First-principles data

compound  space group  experiment  method  result
ordered ZnTe0.75Se0.25  I-42m, no. 121  -  r2SCAN meta-GGA  shear modulus 26 GPa; E-modulus 68 GPa
PdCaSr2  Pnma, no. 62  -  r2SCAN meta-GGA  shear modulus 10.9 GPa; E-modulus 28.1 GPa; ν 0.30; mass per unit volume 3.63 g cm⁻³; bulk modulus 22.4 GPa; universal anisotropy factor AU 0.93
Ca2ScPt7Si3  I-4m2  -  r2SCAN meta-GGA  shear modulus 57.1 GPa; E-modulus 152 GPa; ν 0.33; mass per unit volume 11.5 g cm⁻³; bulk modulus 153 GPa; universal anisotropy factor AU 0.12
orthorhombic ScEuO3  -  -  r2SCAN meta-GGA  shear modulus 84.6 GPa; E-modulus 218 GPa; ν 0.29; mass per unit volume 6.44 g cm⁻³; bulk modulus 170 GPa; universal anisotropy factor AU 0.04
CsSmS2  R-3m  -  r²SCAN+rVV10  shear modulus 27.1 GPa; E-modulus 67.9 GPa; ν 0.25; mass per unit volume 4.82 g cm⁻³; bulk modulus 45.7 GPa; universal anisotropy factor AU 0.65
Cu16Mg6Si7  Fm-3m, no. 225  -  DFT (PBEsol)  shear modulus 63 GPa; E-modulus 161 GPa
MoVO5  P4/n, no. 85  -  r²SCAN+U  shear modulus 29.5 GPa; E-modulus 65 GPa
Ru4CaP3  P4/mmm, no. 123  -  r2SCAN meta-GGA  shear modulus 68.0 GPa; E-modulus 168 GPa; ν 0.23; mass per unit volume 7.25 g cm⁻³; bulk modulus 93.6 GPa; universal anisotropy factor AU 1.5
Sc2Ni2Rh4B  I4/mmm  -  r2SCAN meta-GGA  shear modulus 85.1 GPa; E-modulus 223 GPa; ν 0.31; mass per unit volume 8.71 g cm⁻³; bulk modulus 198 GPa; universal anisotropy factor AU 0.14
SnPdS4  C2/m, no. 12  -  r²SCAN+rVV10  shear modulus 27.3 GPa; E-modulus 68.1 GPa; ν 0.25; mass per unit volume 4.74 g cm⁻³; bulk modulus 35.0 GPa; universal anisotropy factor AU 3.8
ordered TiGe0.5Si0.5  P2_1/m, no. 11  -  r2SCAN meta-GGA  shear modulus 91.6 GPa; E-modulus 227 GPa; ν 0.24; mass per unit volume 5.32 g cm⁻³; bulk modulus 145 GPa; universal anisotropy factor AU 0.39
Au3Pb2  Fdd2  -  r²SCAN+rVV10  shear modulus 11 GPa; E-modulus 33 GPa
Pd5SbAs  P4/mmm  -  r2SCAN meta-GGA  shear modulus 26.0 GPa; E-modulus 73.9 GPa; ν 0.42; mass per unit volume 10.5 g cm⁻³; bulk modulus 155 GPa; universal anisotropy factor AU 3.1
CaO2H2-II  -  CaO2H2 (P-3m1): shear modulus 21.2 GPa (single crystal, Brillouin scattering), Poisson's ratio 0.23 (single crystal, Brillouin scattering); CaO2H2 (P-3m1): Young's modulus 38 GPa; CaO2H2 (hexagonal, P-3m1): density 2240 kg/m³ (298 K); CaO2H2 (trigonal portlandite (brucite group), P-3m1): bulk modulus 39.6 GPa (single crystal, Brillouin spectroscopy)  r2SCAN meta-GGA  shear modulus 35.7 GPa; E-modulus 88.5 GPa; ν 0.24; mass per unit volume 2.59 g cm⁻³; bulk modulus 53.8 GPa; universal anisotropy factor AU 0.90
ScPt7Ge2  I4/mmm  -  r2SCAN meta-GGA  shear modulus 69 GPa; E-modulus 186 GPa
Cu6YSi2  P4/mmm, no. 123  -  r2SCAN meta-GGA  shear modulus 61.3 GPa; E-modulus 160 GPa; ν 0.30; mass per unit volume 7.04 g cm⁻³; bulk modulus 135 GPa; universal anisotropy factor AU 1.2
GeO2  I-4m2  GeO2 (amorphous): shear modulus 18.7 GPa (glass, listed for glass transition range); GeO2 (amorphous, vitreous): Young's modulus 43.3 GPa (298 K), Poisson's ratio 0.197 (298 K); GeO2 (rutile, P42/mnm): bulk modulus 257.6 GPa (ultrasonics); GeO2 (α): density 6.239 g/cm³  r2SCAN meta-GGA  shear modulus 18.3 GPa; E-modulus 45.0 GPa; ν 0.23; mass per unit volume 3.38 g cm⁻³; bulk modulus 26.9 GPa; universal anisotropy factor AU 0.45
MgInAlS4  Imma  -  r2SCAN meta-GGA  shear modulus 40.0 GPa; E-modulus 103 GPa; ν 0.29; mass per unit volume 3.43 g cm⁻³; bulk modulus 83.2 GPa; universal anisotropy factor AU 0.52
AlZnHf4C2  P-6m2, no. 187  -  r2SCAN meta-GGA  shear modulus 84.8 GPa; E-modulus 211 GPa; ν 0.25; mass per unit volume 10.5 g cm⁻³; bulk modulus 138 GPa
Ba2CoWO6  Fm-3m  -  r²SCAN+U  shear modulus 68 GPa; E-modulus 175 GPa
PdSrTe  P6_3/mmc, no. 194  -  r²SCAN+rVV10  shear modulus 28.8 GPa; E-modulus 74.7 GPa; ν 0.30; mass per unit volume 6.82 g cm⁻³; bulk modulus 57.1 GPa; universal anisotropy factor AU 0.40
ThCr2Si2-type Ir2SmSi2  -  -  r2SCAN meta-GGA  shear modulus 115 GPa; E-modulus 285 GPa; ν 0.24; mass per unit volume 11.7 g cm⁻³; bulk modulus 178 GPa; universal anisotropy factor AU 0.18
InMgLi  P6_3/mmc, no. 194  -  r2SCAN meta-GGA  shear modulus 23 GPa; E-modulus 58 GPa
Ni3Y4Ge  Pm, no. 6  -  r2SCAN meta-GGA  shear modulus 34 GPa; E-modulus 89 GPa